Simulation summary

* C3H10BF4N in P21/m, No. 11: r²SCAN+rVV10 C46 -0.8 GPa
* Sn2O3 in R-3: r2SCAN shear modulus 19 GPa, modulus of elasticity 47 GPa
* ZnBa2O3 in Immm, No. 71, +1% uniaxial strain along [100]: HSE06 mean atomic volume 17.6 A^3/atom [measured: unstrained ZnBa2O3 (C2/c): volume = 17.36 Å³/atom (diffraction)]
* ordered SnTaSe3.5Te0.5 in Pm, No. 6: LDA D(E) averaged from about 0.4 eV below to about 0.4 eV above E_F 0.426 states/eV per atom
* (1 1 -1)-oriented ordered ZnSiSb0.5As1.5 surface in C2, No. 5, outermost layer ZnSiSbAs, subsurface ZnAs and, on the other side, outermost layer SiAs, subsurface ZnAs: r2SCAN γ_avg 0.70 J/m2, unoccupied surface-state position below the conduction band edge 0.55 eV, directionally averaged mean tensile surface stress f 0.8 N/m
* Ti4HfS8 in R-3m, No. 166: r2SCAN free-carrier plasma frequency 2.96 eV, v_F,rms 3.60 ×10⁵ m/s, ρ_0λ product 22.6 ×10⁻¹⁶ Ω m², minimum unscreened plasma frequency 2.17 eV, Drude plasma energy (maximum over directions) 3.29 eV, ρλ product along the best axis 18.4 ×10⁻¹⁶ Ω m²
* LaCu12Be in Fm-3c: r2SCAN number of electrons in occupied 5d states per La atom 2.3, occupied La 5d band centre relative to E_F -2.67 eV, number of electrons in occupied 4f states per La atom 0.2, occupied La 4f band centre relative to E_F -2.04 eV, number of electrons in occupied 3d states per Cu atom 9.8, occupied Cu 3d band centre relative to E_F -3.20 eV
* Ti3ZnN2 in P63/mmc, No. 194: r2SCAN interband ε_2 at 3 eV 12, interband ε_2 at 5 eV 5.8
* ReLa7Cl12 in R-3, No. 148: r²SCAN+rVV10 number of electrons in occupied 5d states per La atom 1.7, centroid of the occupied La 5d PDOS (E_VBM = 0) -3.43 eV, number of electrons in occupied 4f states per La atom 0.2, centroid of the occupied La 4f PDOS (E_VBM = 0) -2.84 eV, number of electrons in occupied 5d states per Re atom 5.9, centroid of the occupied Re 5d PDOS (E_VBM = 0) -1.72 eV
* KLiCuPO4 in C2: HSE06 computed bandgap energy 3.62 eV
* Pd2Ir3La2B4 in Fmmm, No. 69: r2SCAN density of states at the Fermi level 0.40 per eV per atom
* Nb3HfO8 in Pmmm, +1% uniaxial strain along [100]: PET-OMAD-S (machine-learned potential) E_strain 0.795 meV atom⁻¹, uniaxial tensile stress (negative in compression) 2.127 GPa
* PrB2O4Cl in P-1, No. 2: r2SCAN specific heat c_v at 298 K 0.486 J/g·K
* Ti4Hf3As4 in Immm, No. 71: r2SCAN colour parameter L* 77, a* coordinate in CIELAB color space -1, color parameter b* 3, CIELAB chroma C* 3
* (1 1 2)-oriented Al4GaAu3Sr2 surface in P-4m2, No. 115, outermost layer AuAl, subsurface Sr2AuGaAl2: r2SCAN E_vac − E_F 3.65 eV
* SnPt2Rh in P4/mmm, No. 123: HSE06 lowest zone-center optical phonon frequency (negative if imaginary) 107.3 cm-1
* CsRbMgPb in Ama2: r2SCAN zz component of the Cs electric-field-gradient tensor in its principal axis system -4.33 ×10²¹ V/m², electric field gradient asymmetry η at the cesium nucleus 0.20, absolute value of eQV_zz/h at the cesium nucleus 0.359 MHz, highest zero-field quadrupole resonance frequency of the Cs nuclei 0.077 MHz, zz component of the Rb electric-field-gradient tensor in its principal axis system -2.36 ×10²¹ V/m², electric field gradient asymmetry η at the rubidium nucleus 0.27
* CuCoW2 in Pmm2, No. 25: BEEF-vdW ΔH_f 0.26 eV per atom
* GaZrSc2 in P4/mmm, No. 123: r2SCAN real part of the relative permittivity at 633 nm -1.3, imaginary permittivity ε″ at 633 nm 20
* VIr3 in Pm-3m, at 6 GPa: PBEsol lowest zone-center optical phonon frequency (negative if imaginary) 129.4 cm-1
* InAl2B28 in P1: r2SCAN mean Bader atomic volume of indium 14.8 Å^3, mean Bader atomic volume of aluminum 4.3 Å^3, mean Bader atomic volume of boron 8.0 Å^3
* Li2AgAu in Fm-3m, (331) surface: PBEsol E_vac − E_F 3.53 eV
* Ba7Bi3O2 in I4/mmm: r²SCAN+rVV10 computed bandgap energy 0.00 eV
* SnCo2Fe in P4/mmm, No. 123: OFR2 D(E) averaged from about 0.2 eV below to about 0.2 eV above E_F 0.496 states/eV per atom, mean Fermi velocity ⟨v_F⟩ 3.949 10⁵ m/s, spin polarization near the Fermi level -20.97 %, maximum local spin moment 2.873 μB
* CsTlK2I4 in P2/m: PBEsol θ_D^el 107.8 K
* KVH2P2O6 in Cmc21, No. 36, at 300 K: r²SCAN+U median phonon group velocity (heat-carrying modes, κ_max direction) 2.5 km s⁻¹
* CdMg2Te3 in Cc, No. 9: GW (G0W0@HSE06) computed bandgap energy 3.38 eV
* Sr24Hf3TcO32 in Pm-3m: r2SCAN mass density 5.21 g/cm³, energy above the convex hull of competing phases 33 meV atom⁻¹, E_coh per atom 5.73 eV per atom
* InPd4Sr2Si3 in P-4m2, No. 115: r2SCAN spectral reflectance R(λ) at 450 nm 56 %, spectral reflectance R(λ) at 550 nm 68 %, spectral reflectance R(λ) at 633 nm 68 %, spectral reflectance R(λ) at 650 nm 67 %
* AlGaB3N5 in R3m, No. 160, at 10 GPa: PBEsol lowest zone-center optical phonon frequency (negative if imaginary) 118.5 cm-1
* (0 0 1)-oriented W3Ta surface in Cmcm, No. 63, outermost layer W3Ta, subsurface W3Ta: r2SCAN perpendicular relaxation of the outermost tantalum atoms away from the slab's central plane 0.00 Å, perpendicular relaxation of the outermost tungsten atoms away from the slab's central plane -0.08 Å
* InZnTi2 in P4/mmm, No. 123: r2SCAN lowest zone-center optical phonon frequency (negative if imaginary) 143.5 cm-1